First-principles data

At the r2SCAN+rVV10 level, monoclinic FeKNbTe3 [P2_1/m, monoclinic] shows a magnetic moment on the iron atom of 2.95 μB and a magnetic moment on the niobium atom of -0.70 μB.

According to r2SCAN, tetragonal Co3YZr2 [P4/mmm, tetragonal] has a magnetic moment on the yttrium atom of -0.19 μB and a magnetic moment on the zirconium atom of -0.29 μB.

At the r2SCAN level, tetragonal Co3InSc4 [P4/mmm, tetragonal] shows a magnetic moment on the indium atom of 0.04 μB.

According to r2SCAN, tetragonal La2Mg5Y [I4/mmm, tetragonal] has a magnetic moment on the lanthanum atom of 0.10 μB.

At the r2SCAN level, orthorhombic Fe3Ir [Immm, orthorhombic] shows a magnetic moment on the iridium atom of 0.83 μB.

According to r2SCAN, ScFe5Ga7 [Imm2] has a magnetic moment on the scandium atom of -0.15 μB.

At the r2SCAN level, tetragonal B2Mn2NiRh5 [P4/mbm, tetragonal] shows a magnetic moment on the nickel atom of 1.03 μB.

At the r2SCAN level, tetragonal Ba2IrO4 [I4/mmm, tetragonal] shows a magnetic moment on the iridium atom of 0.40 μB. In the lab, it shows an ordered moment of 0.34 μB (for Ir, muon spin rotation).

According to r2SCAN+U, tetragonal CaF6FeTl2 [I4/mmm, tetragonal] has a magnetic moment on the iron atom of 3.46 μB.

At the r2SCAN level, trigonal Ca3La2Mg4 [P-3m1, trigonal] shows a magnetic moment on the lanthanum atom of 0.12 μB.

At the r2SCAN+U level, rhombohedral Br6CeKLi2 [R3, rhombohedral] shows a magnetic moment on the cerium atom of 1.01 μB.

According to r2SCAN, MoFeRh2 [I4/mmm] has a magnetic moment on the molybdenum atom of -0.39 μB, a magnetic moment on the iron atom of 3.04 μB and a magnetic moment on the rhodium atom of 0.14 μB.

At the r2SCAN level, Mn2CoZn [P4mm] shows a magnetic moment on the cobalt atom of 1.53 μB.

At the r2SCAN level, Co3Sn2S2 [R-3m] shows a magnetic moment on the cobalt atom of 0.44 μB. Experimentally, it has an ordered moment of 0.3 μB (rhombohedral shandite, for Co, earlier transport measurements as cited).

According to r2SCAN, Na2CaEuF8 [I-4m2] has a magnetic moment on the europium atom of 5.54 μB.

At the r2SCAN+U level, tetragonal F6NaNiRb2 [I4/mmm, tetragonal] shows a magnetic moment on the nickel atom of 0.90 μB.

According to r2SCAN+U+rVV10, monoclinic Br6KV2 [C2/m, monoclinic] has a magnetic moment on the vanadium atom of 2.26 μB.

According to r2SCAN+rVV10, monoclinic EuH4NO8S2 [P2_1/c, monoclinic] has a magnetic moment on the europium atom of 6.01 μB.

At the r2SCAN+rVV10 level, monoclinic C16H12FeN6S4 [P2_1/c, monoclinic] shows a magnetic moment on the iron atom of 3.56 μB.

According to r2SCAN+rVV10, monoclinic Ce2PaS6Tl3 [C2/m, monoclinic] has a magnetic moment on the cerium atom of 1.11 μB and a magnetic moment on the protactinium atom of 1.12 μB.

At the r2SCAN level, monoclinic MnSi [P2_1/c, monoclinic] shows a magnetic moment on the manganese atom of 2.07 μB and a magnetic moment on the silicon atom of -0.13 μB. Experimentally, MnSi (cubic B20, P213) has an ordered moment of 0.4 μB (for Mn, 0 K).

At the r2SCAN+U level, monoclinic Br4Cs2F2Np [C2/m, monoclinic] shows a magnetic moment on the neptunium atom of 2.53 μB.

At the r2SCAN level, monoclinic GeNi6Pt2 [C2/m, monoclinic] shows a magnetic moment on the platinum atom of 0.26 μB.

According to r2SCAN, monoclinic O4PdRb4 [C2/m, monoclinic] has a magnetic moment on the palladium atom of 0.66 μB.

At the r2SCAN level, CaEuH2Cl2 [P4mm] shows a magnetic moment on the europium atom of 6.69 μB.

According to r2SCAN+U, CuV2(PO4)3 [C2] has a magnetic moment on the copper atom of -0.47 μB.

According to r2SCAN+rVV10, tetragonal CaLa2O2 [I4/mmm, tetragonal] has a magnetic moment on the calcium atom of 0.16 μB and a magnetic moment on the lanthanum atom of 0.05 μB.

According to r2SCAN, orthorhombic AuNY3 [Cmcm, orthorhombic] has a magnetic moment on the gold atom of 0.04 μB.

At the r2SCAN level, cubic FeRhTi2 [Fm-3m, cubic] shows a magnetic moment on the titanium atom of -0.44 μB, a magnetic moment on the iron atom of 1.89 μB and a magnetic moment on the rhodium atom of 0.28 μB.

According to r2SCAN, rhombohedral AgCr8Mn3S16 [R3m, rhombohedral] has a magnetic moment on the silver atom of -0.07 μB.

At the r2SCAN+U+rVV10 level, monoclinic CuF16Sb2Xe2 [P2_1/c, monoclinic] shows a magnetic moment on the copper atom of 0.81 μB.

According to r2SCAN+U+rVV10, trigonal Cl6CsInNi [P312, trigonal] has a magnetic moment on the nickel atom of 1.69 μB and a magnetic moment on the chlorine atom of 0.04 μB.